DFT (PBEsol) gives rock-salt ZrN (+1% [110] uniaxial strain) an atomic volume of 11.8 Å3/atom. When unstrained ZrN (Fm-3m) is measured, the volume is 11.99 Å³/atom (diffraction).